Within DFT (r2SCAN), Sc6AuP2Se3 (C2/m, no. 12) is found to have a volume of 20.1 A^3/atom.

Within DFT (r2SCAN), Cu5(SeO3)4Cl2 (P2_1/c, no. 14) is found to have a volume of 15.0 A^3/atom. Measurements on it find a volume of 14.88 Å³/atom (293 K, diffraction).

ZnNbF6 (Pnma) was studied in r²SCAN+rVV10, where its volume equals 11.4 A^3/atom.

NaAsTeO6 (P-31c, no. 163) was studied in DFT (r2SCAN), where its volume equals 12.4 A^3/atom.

Ga7P3As3Sb (R3m, no. 160) (+1.2% uniaxial strain along [0001]) was studied in DFT (r2SCAN), where its volume equals 22.6 A^3/atom.

Hg2Sc6N3S2 (P-3m1) was studied in DFT (r2SCAN), where its volume equals 15.7 A^3/atom.

Within DFT (r2SCAN), W2GaC (R3m) (+1.2% biaxial strain in the (0001) plane) is found to have a volume of 13.2 A^3/atom.

Within DFT (PBEsol), Co2Mn3O8 (P6_3mc, no. 186) (remark: not the ground state) is found to have a volume of 9.4 A^3/atom. Experiment gives Co2Mn3O8 (Pmn21) a volume of 10.16 Å³/atom (diffraction).

Within DFT (r2SCAN), LiAlGe2P4 (Pc) is found to have a volume of 20.3 A^3/atom.

Within DFT (r2SCAN), CdIn2Se2S2 (F-43m, no. 216) is found to have a volume of 25.0 A^3/atom.

La4RuAg3 (P4/mmm, no. 123) was studied in DFT (r2SCAN), where its volume equals 26.3 A^3/atom.

Within r²SCAN+SOC, KNaSnF6 (P312, no. 149) is found to have a volume of 17.3 A^3/atom. When KNaSnF6 (Pna21) is measured, the volume is 15.98 Å³/atom (diffraction).

lithium hydride (R3m, no. 160) was studied in DFT (r2SCAN), where its volume equals 8.2 A^3/atom. In experiments on LiH (Fm-3m), the volume is 8.16 Å³/atom (diffraction).

Within r²SCAN+U, V2W2O11 (P-1, no. 2) is found to have a volume of 13.0 A^3/atom.

Sc2Zr17Cu6Ga3Si25S4 (Amm2, no. 38) was studied in DFT (r2SCAN), where its volume equals 16.6 A^3/atom.

Within PET-OMAD-S+D3(BJ) (machine-learned potential), Al2BAs3 (I-4m2) (+1.5% biaxial strain in the (001) plane) is found to have a volume of 19.4 A^3/atom.

Within SG4, AlP (P42/mnm) (-3% biaxial strain in the (100) plane) is found to have a volume of 20.5 A^3/atom.

Hf2CuZn16 (R3m, no. 160) was studied in DFT (r2SCAN), where its volume equals 14.4 A^3/atom.

Ta2WN3 (Cm, no. 8) was studied in r²SCAN+SOC, where its volume equals 10.6 A^3/atom.

Within DFT (r2SCAN), ZnCd4S2Se3 (R3m, no. 160) (+1% biaxial strain in the (0001) plane) is found to have a volume of 26.5 A^3/atom.

Within GAM, ZrZnPbAl (Pmmm, no. 47) (-1.6% biaxial strain in the (001) plane) is found to have a volume of 19.5 A^3/atom.

Within hybrid DFT (HSE06), K2Na2TiTe4 (C222, no. 21) (+1% biaxial strain in the (100) plane) is found to have a volume of 42.6 A^3/atom.

ordered CaSe0.25S0.75 (Pm-3m, no. 221) was studied in DFT (r2SCAN), where its volume equals 23.9 A^3/atom.

CuFe2InSe4 (I-42m, no. 121) was studied in DFT (r2SCAN), where its volume equals 23.5 A^3/atom.

Within DFT (r2SCAN), Mg5O4(O2) (I4/mmm, no. 139) is found to have a volume of 9.7 A^3/atom.

Within DFT (r2SCAN), Ta3Rh3Cu4 (P3m1, no. 156) is found to have a volume of 14.5 A^3/atom.

Within DFT (r2SCAN), Cu3PSe2S2 (Pmn2_1, no. 31) is found to have a volume of 18.7 A^3/atom.

Within DFT (r2SCAN), Mg2VPd9 (P4/mmm, no. 123) is found to have a volume of 14.9 A^3/atom.

Co5PtCu6 (P-62m, no. 189) was studied in DFT (r2SCAN), where its volume equals 11.7 A^3/atom.

Sr2Ir2CuSi3 (Amm2, no. 38) was studied in DFT (r2SCAN), where its volume equals 18.9 A^3/atom.

Within BEEF-vdW, calcite-type gallium borate is found to have a volume of 9.0 A^3/atom. In experiments on GaBO3 (R-3c), the volume is 8.53 Å³/atom (100 K, diffraction).

RuO2 (P42/mnm) was studied in DFT (r2SCAN), where its volume equals 10.5 A^3/atom. When RuO2 (P42/mnm) is measured, the volume is 10.45 Å³/atom (diffraction).